DFT results

| crystal | space group | system | functional | remark | volume [Å³/atom] | experiment |
|---|---|---|---|---|---|---|
| triclinic CoTa2F12·2H2O | No. 2 | - | r2SCAN+rVV10 | - | 12.2 | - |
| MnN2Se2 | P-3m1 | - | vdW-DF-cx | - | 21.0 | - |
| orthorhombic Ag2CoGeSe4 | No. 31 | - | DFT-r2SCAN | not the ground state | 24.4 | - |
| monoclinic cesium thallium plutonium oxide (Cs4TlPu3O12) | No. 12 | - | DFT-r2SCAN | - | 18.0 | - |
| rhombohedral Sc-Nb-Fe-Ni compound ScNbFe3Ni | No. 160 | - | DFT-r2SCAN | - | 13.8 | - |
| tetragonal Cl2FMnRb | No. 123 | - | r2SCAN+U | - | 22.4 | - |
| monoclinic STe2Y6 | No. 12 | - | r2SCAN+rVV10 | - | 27.2 | - |
| CoNiIn6 | P4/mmm | - | DFT-PBEsol | - | 20.0 | - |
| AgHf4S8 | R-3m | - | DFT-r2SCAN | - | 22.9 | - |
| orthorhombic Y-Hf-Zn compound Y5HfZn6 | No. 71 | - | DFT-PBEsol | - | 20.9 | - |
| Y3Mg2Ru | Cmmm | - | DFT-r2SCAN | - | 24.9 | - |
| cubic potassium neptunium tantalum oxide (K4NpTa3O12) | No. 229 | - | DFT-r2SCAN | - | 13.4 | - |
| tetragonal cobalt chromium sulfide (Co2CrS4) | No. 111 | - | DFT (LDA) | doubtful | 17.0 | - |
| trigonal ordered In0.25Ga0.75P0.75Sb0.25 | No. 156 | - | SOGGA | - | 23.2 | - |
| Ti2TlC | P63/mmc | - | DFT-r2SCAN | - | 15.3 | - |
| monoclinic O6Te2Tl | No. 12 | - | DFT-r2SCAN | - | 14.7 | - |
| monoclinic La-Ir-Au compound La6Ir3Au2 | No. 12 | - | DFT-r2SCAN | - | 30.5 | - |
| cubic Mg-Hf-Pt-Zn compound MgHfPtZn | No. 216 | (001)-plane biaxial strain: -1.5% | MACE-MPA-0 (machine-learned potential) | - | 17.1 | - |
| monoclinic sodium copper fluoride (NaCu3F7) | No. 15 | - | r2SCAN+U | - | 11.8 | volume 12.06 Å³/atom (diffraction) |
| rhombohedral Al5Bi4In2P3 | No. 160 | - | DFT-r2SCAN | - | 28.3 | - |
| monoclinic cesium strontium copper bromide (CsSrCuBr4) | No. 11 | - | r2SCAN+rVV10 | - | 32.0 | - |
| monoclinic BiCd2ClI2Mg | No. 6 | - | DFT-PBEsol | - | 38.1 | - |
| orthorhombic uranium vanadium carbide (UVC2) | No. 62 | - | r2SCAN+rVV10 | - | 11.8 | - |
| monoclinic copper nickel chromium oxide (CuNiCr2O8) | No. 12 | - | r2SCAN+U+rVV10 | - | 11.4 | - |